First-principles data

Compound & Symmetry & Case & Method & Theoretical direct band gap [eV] & measured \\
\hline
AlBN2 & P-4m2 & at 2.5 GPa & TASK & 4.222 & - \\
rhombohedral ScCuO2 & - & +1.5% biaxial strain in the (11-20) plane, other dimensions held & optB88-vdW & 2.415 & unstrained ScCuO2 (3-layer polytype, R-3m): optical gap = 3.88 eV (powder, UV-vis absorption spectra) \\